## LiYbF4 (I41/a, Z = 4, diffraction)
Measured results
conventional cell volume: 279 Å³

## Sc2CCl2 (P-3m1, Z = 1)
Measured results
conventional cell volume: 88.67 Å³

## Sr2IrO4 (I41/acd, 56 atoms per cell, polycrystal, 298 K, XRD Rietveld refinement)
Measured results
conventional cell volume: 779.2 Å³

## LuB2Os3 (P6/mmm, 6 atoms per cell, diffraction)
Measured results
conventional cell volume: 78.96 Å³

## Tb4PdGa12 (Im-3m, Z = 2)
Measured results
conventional cell volume: 634.7 Å³

## RbLiP2O6 (Fdd2, 320 atoms per cell, 296 K, diffraction)
Measured results
conventional cell volume: 4586 Å³

## TbNiSb (MgAgAs type (half-Heusler), F-43m, Z = 4)
Measured results
conventional cell volume: 250.5 Å³

## ZnSe (F-43m, Z = 4, 300 K)
Measured results
conventional cell volume: 182.2 Å³

## BaSb2Se4 (P21/c, 56 atoms per cell, diffraction)
Measured results
conventional cell volume: 1641 Å³

## TiIN (Pmmn, Z = 2, diffraction)
Measured results
conventional cell volume: 124.1 Å³

## C8H14O12Zn (P-1, Z = 1, 298 K, diffraction)
Measured results
conventional cell volume: 320.2 Å³

## SrPd2Ge2 (ThCr2Si2 type, I4/mmm, Z = 2, polycrystal, powder X-ray diffraction)
Measured results
conventional cell volume: 198.1 Å³

## FeTiO3 (E2_2, R-3, hexagonal axes, 30 atoms per cell)
Measured results
conventional cell volume: 315.5 Å³

## FeCr2O4 (spinel, Fd-3m, Z = 8)
Measured results
conventional cell volume: 587.8 Å³

## LaH3CSO7 (P41, Z = 4, 296 K, diffraction)
Measured results
conventional cell volume: 581.4 Å³

## Zr3Fe3C (eta (filled Ti2Ni type), Fd-3m, Z = 16)
Measured results
conventional cell volume: 1685 Å³

## Sr2RuO4 (I4/mmm, 14 atoms per cell, 295 K, synchrotron powder XRD)
Measured results
conventional cell volume: 191.1 Å³

## EuAgSeF (P4/nmm, 8 atoms per cell, 293 K, diffraction)
Measured results
conventional cell volume: 159.1 Å³

## SrSe (rock salt, Fm-3m, Z = 4)
Measured results
conventional cell volume: 243.7 Å³

## CuSe3Br (Pmna, 20 atoms per cell, diffraction)
Measured results
conventional cell volume: 496.1 Å³

## LiAu3 (Pm-3m, 4 atoms per cell, diffraction)
Measured results
conventional cell volume: 62.71 Å³

## LuAg4 (MoNi4 type (D1a), I4/m, Z = 2, powder)
Measured results
conventional cell volume: 185 Å³

## Na4Si23 (Pm-3n, 54 atoms per cell, 200 K, diffraction)
Measured results
conventional cell volume: 1060 Å³

## Rh3Sc (Cu3Au type, Pm-3m, 4 atoms per cell)
Measured results
conventional cell volume: 59.32 Å³

## ZnCr2S4 (spinel, Fd-3m, 56 atoms per cell)
Measured results
conventional cell volume: 999.1 Å³

## LaIn2Pd (Cmcm, Z = 4, diffraction)
Measured results
conventional cell volume: 371.9 Å³

## CuSn (NiAs type (B8), P63/mmc, Z = 2)
Measured results
conventional cell volume: 77.91 Å³

## CeIrGe3 (I4mm, Z = 2)
Measured results
conventional cell volume: 195 Å³

## NiRb(PO3)3 (rhombohedral, R3, hexagonal axes, 42 atoms per cell)
Measured results
conventional cell volume: 638.2 Å³

## PNCl2 (Pnma, Z = 12, 120 K, diffraction)
Measured results
conventional cell volume: 1079 Å³

## ScNiGe (Pnma, Z = 4, powder X-ray diffraction)
Measured results
conventional cell volume: 185.7 Å³

## Ba2DyBiO6 (Fm-3m, Z = 4, diffraction)
Measured results
conventional cell volume: 632.3 Å³